Calculated properties

| Crystal | Symmetry | Theory | Remark | Result | experiment |
|---|---|---|---|---|---|
| rhombohedral Bi2Te3 | R-3m, rhombohedral | revPBE | it relaxed far from the starting structure; from a calculation that gave no moduli | elastic constant C11 36.5 GPa; elastic constant C12 8.3 GPa; elastic constant C13 -0.1 GPa; elastic constant C33 0.1 GPa; elastic constant C44 0.0 GPa; elastic constant C66 14.1 GPa | C11 68.47 GPa (single crystal, 300 K), C12 21.77 GPa (single crystal, 300 K), C13 27.04 GPa (single crystal, 300 K), C33 47.68 GPa (single crystal, 300 K), C44 27.38 GPa (single crystal, 300 K), C66 23.35 GPa (single crystal, 300 K, sound velocity) |
| Fe3Si | Fm-3m | HSE06 | in the listed cell's axes, as a mean over any domains of the calculated R-3m structure | elastic constant C11 178 GPa; elastic constant C12 105 GPa; elastic constant C13 105 GPa; elastic constant C33 178 GPa; elastic constant C44 132 GPa; elastic constant C66 132 GPa | C11 232 GPa (single crystal, 293 K, ultrasonic), C12 156.27 GPa (DO3), C44 135 GPa (single crystal, 293 K, ultrasonic) |
| GaO | P41212, tetragonal | MACE-MPA-0+D3(BJ) (machine-learned potential) | - | elastic constant C11 90.57 GPa; elastic constant C12 123.9 GPa; elastic constant C13 88.09 GPa; elastic constant C33 193.2 GPa; elastic constant C44 39.44 GPa | - |
| PbCaF6 | R-3, rhombohedral | PET-MAD-S 1.6+D3(BJ) (machine-learned potential) | doubtful: the cell is unstable against strain in DFT | elastic constant C11 84.78 GPa; elastic constant C12 53.91 GPa; elastic constant C13 29.26 GPa; elastic constant C33 140.9 GPa; elastic constant C44 -3.20 GPa | - |